DFT results

When Ga₄Si₃P₄N₁₂ (P-43n) is calculated with r²SCAN, the bulk modulus B is 178 GPa.
We ran r2SCAN+U on huebnerite MnWO₄ and found that its modulus of elasticity in shear is 54.6 GPa, its modulus of elasticity is 145 GPa, its Poisson ratio (ν) is 0.33, its D_calc is 7.22 g/cm^3, its bulk modulus is 137 GPa and its universal anisotropic index is 0.83. In the lab, it shows a density of 7.228 g/cm³ (huebnerite, X-ray density) and a bulk modulus of 131 GPa (single crystal, high-pressure single-crystal diffraction of Macavei and Schulz).
We ran r2SCAN+D3(BJ) on SrIn₂O₄ (P2₁/m) (remark: doubtful: it includes the strain energy of another functional's geometry) and found that its E_form is -2.2 eV atom⁻¹.
We ran r²SCAN on orthorhombic Ca₂Ge and found that its largest ωLO among the polar modes is 227 cm-1.
When CuAlSiSe₄ (I-4) is calculated with r²SCAN, the 11 component of the elastic stiffness tensor in Voigt notation is 69.1 GPa, the 12 component of the elastic stiffness tensor in Voigt notation is 23.0 GPa, the 13 component of the elastic stiffness tensor in Voigt notation is 40.3 GPa, the 33 component of the elastic stiffness tensor in Voigt notation is 72.1 GPa, the 44 component of the elastic stiffness tensor in Voigt notation is 40.6 GPa and the 66 component of the elastic stiffness tensor in Voigt notation is 29.7 GPa.
We ran r²SCAN on Cr₈B (Pmmm) and found that its net spin moment is 0.1 μB per atom.
We ran r²SCAN on BaRhAgGe (P4/nmm) and found that its E_form is -0.6 eV atom⁻¹.
When LaCuZn (P-62m) is calculated with r²SCAN, the average QTAIM charge of La is 1.28 e, the average QTAIM charge of Cu is -0.88 e and the average QTAIM charge of Zn is -0.40 e.
When C₇H₁₀N₂O₅ (P2₁) is calculated with r2SCAN+rVV10 shifted to the HSE06 gap, the refractive index n (λ → ∞) is 1.68, the electronic part of the relative permittivity (εel) is 2.82, the refractive index at 589 nm is 1.70, the long-wavelength birefringence is 0.192, the double refraction for 589 nm light is 0.208 and the V-number is 45.
We ran r2SCAN+rVV10 on the Fe₃Si (111) (Fm-3m)/SrMg₂Sb₂ (0001) (P-3m1) interface and found that its shortest film–substrate distance is 2.59 angstrom and its interfacial dipole is 0.44 eV.
We ran r2SCAN+U on NaFeGe₂O₆ (C2/c) (temperature: 300 K) and found that its κph ∥ a is 3.0 W/(m K), its lattice thermal conductivity along the b axis is 3.1 W/(m K) and its κ_lat (c axis) is 4.4 W/(m K).
When Mg₂Co₃CrS₈ (R-3m) (temperature: 600 K) is calculated with r²SCAN, the median mean free path (MFP) of heat-conducting phonons is 59 nm, the median phonon group velocity (heat-carrying modes) is 3.5 km/s and the τ_median of heat-conducting phonons is 13 ps.
When Ti₂AgZn (P4/mmm) is calculated with r²SCAN, the 11 component of the elastic stiffness tensor in Voigt notation is 204 GPa, the 12 component of the elastic stiffness tensor in Voigt notation is 51.6 GPa, the 13 component of the elastic stiffness tensor in Voigt notation is 91.1 GPa, the 33 component of the elastic stiffness tensor in Voigt notation is 169 GPa, the 44 component of the elastic stiffness tensor in Voigt notation is 87.5 GPa and the 66 component of the elastic stiffness tensor in Voigt notation is 35.2 GPa.
When a Nb_Th center in ThNI (P4/nmm) is calculated with r2SCAN+rVV10 with HSE06 band edges, the (+/0) charge transition level above the VBM is 1.82 eV, the (+/0) charge transition level below the CBM is 1.90 eV, the (0/-) charge transition level above the VBM is 3.26 eV and the (0/-) charge transition level below the CBM is 0.45 eV.
When ordered Hf₀.₅Zr₀.₅I₀.₅Br₁.₅Cl (P1) is calculated with r2SCAN+D3(BJ), the E_form is -1.8 eV atom⁻¹.
We ran r²SCAN on LiBiZnO₄ (Imma) and found that its principal component of the electric field gradient at the lithium site is -0.014 ×10²¹ V/m², its EFG asymmetry parameter η at the Li site is 0.22, its Li quadrupolar coupling constant CQ (absolute value) is 0.014 MHz, its highest ν_NQR(Li) is 0.007 MHz, its principal component of the electric field gradient at the bismuth site is -38.0 ×10²¹ V/m² and its EFG asymmetry parameter η at the Bi site is 0.67.